Computed values

Task: estimate the r2SCAN+rVV10 result for Cs2AgGaBr6 (R-3m).
Answer: volume 31.8 Å³/atom

In experiments on Sn2P2S6 (P21/c), the volume is 22.66 Å³/atom (diffraction).
Q: What does HSE06+D3 give for Sn2P2S6 (tin hexathiohypodiphosphate) (R-3)?
A: The volume is 22.9 Å³/atom.